Reported measurements

compound & method & unit cell volume \\
\hline
Nd (α, hexagonal, P63/mmc, 4 atoms per cell, 298 K) & experiment & 136.7 Å³, or 34.18 Å³ per atom \\
LaOCl (PbFCl type, P4/nmm, 6 atoms per cell, 488 K, X-ray powder diffraction) & experiment & 117.7 Å³, or 19.62 Å³ per atom \\
Sm (R-3m, 9 atoms per cell, hexagonal axes, X-ray diffraction) & experiment & 298.8 Å³, or 33.20 Å³ per atom \\
Cr3Pt (A15, Pm-3n, 8 atoms per cell) & experiment & 104.2 Å³, or 13.03 Å³ per atom \\
KRb2MoF6 (Fm-3m, Z = 4, diffraction) & experiment & 707.6 Å³, or 17.69 Å³ per atom \\
B (tetragonal, P42/nnm, 50 atoms per cell, 50 atoms per cell) & experiment & 387.4 Å³, or 7.75 Å³ per atom \\
GdMnSi (P4/nmm, 6 atoms per cell, polycrystal, powder X-ray diffraction) & experiment & 115.5 Å³, or 19.25 Å³ per atom \\
KNaSO4 (P3m1, 14 atoms per cell, diffraction) & experiment & 195.4 Å³, or 13.96 Å³ per atom \\
FeHf2 (NiTi2 type, Fd-3m, Z = 32) & experiment & 1751 Å³, or 18.24 Å³ per atom \\
K2NiMo2O8 (Cmce, 104 atoms per cell, diffraction) & experiment & 1747 Å³, or 16.80 Å³ per atom \\
Ag2Pd3S (P4132, Z = 4, powder X-ray diffraction) & experiment & 380.6 Å³, or 15.86 Å³ per atom \\
EuO (fcc, Fm-3m, Z = 4) & experiment & 135.8 Å³, or 16.97 Å³ per atom \\
Ho2NiB4O10 (P21/c, 34 atoms per cell, diffraction) & experiment & 306.8 Å³, or 9.02 Å³ per atom \\
Sn2SI2 (Pnma, Z = 12, diffraction) & experiment & 1958 Å³, or 32.63 Å³ per atom \\
Zn3PH3Se2O11 (P-1, 40 atoms per cell, 293 K, diffraction) & experiment & 463.5 Å³, or 11.59 Å³ per atom \\
K2MnV4O12 (P21/c, Z = 2, 293 K, diffraction) & experiment & 613 Å³, or 16.13 Å³ per atom \\